DFT results

compound, symmetry, system, functional, remark, calculated band gap [eV], expt.
Ag₂Be₆ScAlO₁₀, P3̄m1, -, HSE06, -, 3.04, -
AlGe₂N₄, I4̄2d, -, r2SCAN, -, 0.00, -
K₂OsZnC₆N₆, Fm3̄m, -, HSE06, -, 4.55, -
NaAlF₅, C2/c, -, HSE06, -, 0.70, -
Y4Cu3AgSn2, Cm, -, GAM, doubtful: it relaxed to a cell whose proportions differ from the given one's by over 8%, 0.00, -
In3GaAs3Sb, Pm, -0.75% uniaxial strain along [001], SOGGA11, -, 0.00, -
Mg₈AgIn₂, P4/mmm, -, r2SCAN, -, 0.00, -
Zr₃SnO₈, I4̄2m, -, HSE06, -, 5.52, -
Sr2TeF2, P-3m1, -, HSE06, -, 2.60, -
GeSi₅C₆, P3m1, on the lattice of SnSi5C6, evGW0@PBEsol, -, 2.56, -
C-type lutetium disilicate, -, -, HSE06, -, 6.51, "optical gap 7.15 eV (10 K, exciton peak in synchrotron VUV luminescence excitation)"
SrCF, C2/m, -, HISS, -, 5.68, -